Calculated properties

Task: estimate the PET-MAD-S 1.6+D3(BJ) (machine-learned potential) result for a sheet of Zr3S5Te (P31m) (3 layers).
Answer: energy of cleavage 0.35 J m-2

Task: estimate the r²SCAN result for Fe3Al2Si4 (Cmcm, #63) (at 300 kelvin).
Answer: third-order force as a percentage of the second-order force for classical thermal displacements 13, 4ph percentage of the scattering rate of heat-carrying modes 4 and percentage of κ_lat carried by phonon coherences 5

Q: What does r²SCAN+rVV10 give for MoS2(0001) (P63/mmc) on a GeSb2Te4(0001) (R-3m) substrate?
A: The work of separation per unit area is 0.277 J m-2, the minimum interfacial distance is 3.53 Å and the interfacial dipole is 0.148 eV.

Task: estimate the r²SCAN+SOC result for V5Mn6Al (Immm, #71).
Answer: magnetocrystalline anisotropy K 0.020 MJ/m³, E_MAE 0.0018 meV per magnetic atom, hardness parameter κ 0.52, theoretical limit of the magnetic energy product (BH)_max 18 kJ/m³ and spin magnetization 0.30 T

Task: estimate the HISS result for the RbSb(1 0 0) surface (P212121, #19) (film thickness 10.8 Å).
Answer: theoretical Eg^dir 0.303 eV
In the lab, bulk RbSb (P212121) shows a band gap of 0.88 eV.

Q: What does r²SCAN give for MgIrGa5 (P4/mmm)?
A: The Fermi-level density of states g(EF) in the presence of SOC is 0.25 per eV per atom.

Task: estimate the r²SCAN result for Ca2MgSn9 (P4/mmm, #123).
Answer: density of electronic states at εF 0.34 per eV per atom

Task: estimate the HSE result for HgInPTe (R3m, #160) ((10-10)-plane biaxial strain: +3%, cell clamped out of plane).
Answer: E(ε) − E(0) 19.87 meV per atom and mean in-plane stress (negative in compression) 3.310 GPa

Q: What does GGA-PBEsol give for SnSi3O8 (Cmmm, #65)?
A: The lowest ω_opt(Γ) (< 0 if imaginary) is 175.6 cm^-1, the average lattice thermal conductivity at 300 K is 23.06 W m⁻¹ K⁻¹ and the orientation-averaged phonon thermal conductivity at 300 K for isotopically pure material is 23.70 W m⁻¹ K⁻¹.

Q: What does r²SCAN give for LiSbS2 (R-3, #148)?
A: The avg. Bader charge (Li) is 0.91 e, the avg. Bader charge (Sb) is 1.20 e and the avg. Bader charge (S) is -1.06 e.

Task: estimate the r²SCAN+rVV10 result for ScUCl6 (C2/m, #12).
Answer: effective hole mass mh parallel to [101] 15 m_e

Q: What does r²SCAN give for Pd5CdAs (P4/mmm, #123)?
A: The bulk modulus is 154 GPa.

Q: What does GGA-PBEsol give for scheelite-type LuVO4 (I41/a) (at 20 GPa)?
A: The lowest ω_opt(Γ) (< 0 if imaginary) is 123.5 cm^-1.

Task: estimate the r²SCAN+rVV10 result for Rb2FeGaSe4 (Fddd).
Answer: electric field gradient Vzz at Ga -1.00 ×10²¹ V/m², asymmetry parameter of the electric field gradient at Ga 0.10, size of the Ga NMR quadrupolar coupling CQ 4.13 MHz, highest-frequency Ga NQR line 2.07 MHz, electric field gradient Vzz at Se 17.7 ×10²¹ V/m² and asymmetry parameter of the electric field gradient at Se 0.76

Q: What does r²SCAN+rVV10 give for PrTbH2Br4 (P-6m2, #187) (remark: 4f levels left out)?
A: The theoretical Eg^dir is 3.94 eV.

Q: What does r²SCAN+rVV10 with HSE06 band edges give for a hydrogen interstitial in Mg4TeSe3 (R3m, #160) (at the defect's most favorable μ limit) (remark: further charges may be stable)?
A: The formation energy E_f of the defect with charge +1 for a Fermi level at the top of the valence band is 1.03 eV and the formation energy E_f of the defect with charge -1 for a Fermi level at the top of the valence band is 2.84 eV.

Q: What does r²SCAN+rVV10 give for CaY2Te2Se2 (P2/m, #10) (at 300 kelvin)?
A: The phonon frequency below which 50% of the heat is carried for a grain size of 100 nm is 61 cm^-1 and the phonon frequency below which 90% of the heat is carried for a grain size of 100 nm is 146 cm^-1.

Task: estimate the PET-MAD-S 1.6 (machine-learned potential) result for Sr2MgBi2 (Cmc21, #36).
Answer: volume 36.2 Å³ per atom

Task: estimate the HSE06+SOC result for electrons in Bi2Ge2S5 (P-3m1).
Answer: S at carrier concentration 1e+18 cm⁻³ and T = 600 K -451 uV/K, S at carrier concentration 1e+19 cm⁻³ and T = 600 K -299 uV/K and S at carrier concentration 1e+20 cm⁻³ and T = 600 K -139 uV/K

Q: What does r²SCAN+SOC give for ScZr2Fe (Immm)?
A: The magnetocrystalline anisotropy K is 0.24 MJ/m³ and the E_MAE is 0.12 meV per magnetic atom.

Q: What does r²SCAN+rVV10 give for Th5PSe4 (I4/mmm)?
A: The ωp is 5.01 eV, the vF,rms is 6.14 ×10⁵ m/s, the product of resistivity and mean free path is 12.7 ×10⁻¹⁶ Ω m², the ħω_p,min is 4.85 eV, the ωp,max is 5.09 eV and the resistivity × MFP along the best axis is 12.1 ×10⁻¹⁶ Ω m².

Task: estimate the WC result for L12 Ni3Sn (Pm-3m, #221) (+1.6% [001] uniaxial strain).
Answer: theoretical energy band gap 0.00 eV
Experimentally, unstrained Ni3Sn (P63/mmc) has a band gap of 0 eV (metallic, no gap).

Q: What does HSE06+SOC give for Ge/In0.3125Al0.6875As0.5625P0.4375 on Ge(110)?
A: The valence band step from In0.3125Al0.6875As0.5625P0.4375 to Ge is 1.076 eV, the theoretical band gap Eg of Ge is 0.716 eV and the theoretical band gap Eg of In0.3125Al0.6875As0.5625P0.4375 is 1.864 eV.

Q: What does r²SCAN+U give for Ca3Cr2Ti3O12 (Ia-3d, #230) (at 300 kelvin)?
A: The phonon frequency below which 50% of the heat is carried for a grain size of 100 nm is 82 cm^-1 and the phonon frequency below which 90% of the heat is carried for a grain size of 100 nm is 225 cm^-1.